Calculated properties

AuPbAg2Cl6 (P-1)
functional: r²SCAN+rVV10
electric field gradient Vzz at Ag: -7.20 ×10²¹ V/m²
EFG asymmetry parameter η at the Ag site: 0.66
electric field gradient Vzz at Pb: -14.8 ×10²¹ V/m²
EFG asymmetry parameter η at the Pb site: 0.25

Ag2GeO2F2 (C2/m)
functional: r2SCAN
bandgap (r2SCAN, SOC not included): 1.01 eV

Ta5S2 (I4/mmm)
functional: r²SCAN+rVV10
cell volume per atom: 17 Å3/atom

AlFeB (Pmma)
functional: r2SCAN
free-carrier plasma frequency: 2.91 eV
rms band velocity at the Fermi level: 3.14 ×10⁵ m/s
bulk resistivity × electron mean free path: 19.5 ×10⁻¹⁶ Ω m²
ωp,min: 2.26 eV
maximum Drude plasma frequency: 3.57 eV
product of bulk resistivity and mean free path (ρ0λ) along the optimal axis: 14.0 ×10⁻¹⁶ Ω m²

NbTi3N (C2/m)
functional: r2SCAN
magnitude of the N quadrupole coupling constant: 0.674 MHz
highest N NQR frequency: 0.670 MHz

UCs2S2F2 (C2/m)
functional: r²SCAN+rVV10
mean Bader effective charge QB of Cs: 0.85 e
mean Bader effective charge QB of U: 2.35 e
mean Bader effective charge QB of S: -1.25 e
mean Bader effective charge QB of F: -0.78 e

Mn2CuSrO5 (P21/m)
functional: r²SCAN+U
magnetic moment: 0.0 μB per atom

NiMnP2O7 (C2)
functional: r²SCAN+U
∂Eg/∂p: 16.2 meV/GPa
computed volume deformation potential of the band gap aV: -2.19 eV
computed derivative of the smallest direct gap with respect to ln V: -2.28 eV
logarithmic volume derivative of the magnetic moment: 0.04
inverse volume compressibility: 135 GPa

PdFr2H6 (Fm-3m)
functional: r²SCAN+SOC
electron band mass: 1.07 m₀

Ga3IrCa3 (C2/m)
functional: r2SCAN
ΔEf: -0.6 eV per atom

ordered Mg0.2Cd0.4Zn0.4O (Imm2)
functional: PBEsol
lowest ω_opt(Γ) (< 0 if imaginary): 48.89 cm^-1

YAgZnGa2 (I-4m2)
functional: r2SCAN
electric field gradient Vzz at Y: 3.88 ×10²¹ V/m²
EFG asymmetry parameter η at the Y site: 0.00
electric field gradient Vzz at Ag: -2.75 ×10²¹ V/m²
EFG asymmetry parameter η at the Ag site: 0.00
electric field gradient Vzz at Zn: -1.33 ×10²¹ V/m²
EFG asymmetry parameter η at the Zn site: 0.00

Li4Au2InAl (P-4m2)
functional: r2SCAN
magnitude of the Al quadrupole coupling constant: 1.21 MHz
highest Al NQR frequency: 0.364 MHz

monoclinic HfSe3(001)/cubic AlP(110) interface
functional: r²SCAN+rVV10 with HSE06 band edges
valence band offset Ev(film) − Ev(substrate): -0.49 eV
conduction band offset Ec(film) − Ec(substrate): -1.93 eV

PtNiMgSc (F-43m)
functional: r2SCAN
ħω_p (intraband, unscreened): 6.28 eV
energy of the lowest-lying plasmon: 13.40 eV
LSPR quality factor −ε′/ε″ (λ = 633 nm): 0.67
solar absorptance of an opaque sample: 33 %
luminous transmittance T_lum for a 10 nm thin film: 45 %
absorptive part ε2 of the interband dielectric function averaged from 800 to 2500 nm: 21

ordered BaSe1.5S0.5 (P1), electron transport
functional: HSE06+SOC
thermopower at 300 K for a doping level of 1e+18 cm⁻³: -599 μV K⁻¹
thermopower at 300 K for a doping level of 1e+19 cm⁻³: -401 μV K⁻¹
thermopower at 300 K for a doping level of 1e+20 cm⁻³: -207 μV K⁻¹
thermopower at 300 K for a doping level of 1e+21 cm⁻³: -26 μV K⁻¹

ordered Cd0.5Zn0.5Se (R3m)
functional: GW (G₀W₀@r²SCAN)
computed Eg^dir: 2.00 eV
quasiparticle residue at the top of the valence band: 0.77
Z_CBM: 0.80
computed electronic band gap Eg with SOC included: 1.88 eV
computed minimum vertical band gap in the presence of SOC: 1.88 eV
experiment: Cd0.5Zn0.5Se (alloy, F-43m): band gap 2.1 eV (experimental value quoted from Adachi's 2009 compilation)

NiLa5Ge2 (Pbam)
functional: r2SCAN
magnetic moment: 0.0 μB per atom

ordered Cs0.5Rb1.5Te (P-4m2)
functional: r²SCAN+SOC
spin splitting of the valence band: 0.00 meV
CB spin splitting: 0.00 meV

KHTeOF4 (P21)
functional: r2SCAN
static dielectric constant ε0: 6

In5Co4Fe (P4/mmm)
functional: PBEsol
cell volume per atom: 15 Å3/atom

Gd3BS6 (Cmc21)
functional: r2SCAN
TN: 3.0 K
molecular-field ordering temperature: 5.2 K
Curie–Weiss temperature: -6.0 K

TlCaI3 (P21/m), ultrathin sheet, thickness of 4 layers
functional: r²SCAN+rVV10
cleaving energy: 0.2 J/m^2

LaBa2SbO6 (C2/m), electron transport
functional: r²SCAN+SOC
maximum power factor divided by relaxation time at 300 K: 9.0 ×10¹⁰ W/(m K² s)
maximum power factor divided by relaxation time at 600 K: 26 ×10¹⁰ W/(m K² s)
maximum power factor divided by relaxation time at 900 K: 40 ×10¹⁰ W/(m K² s)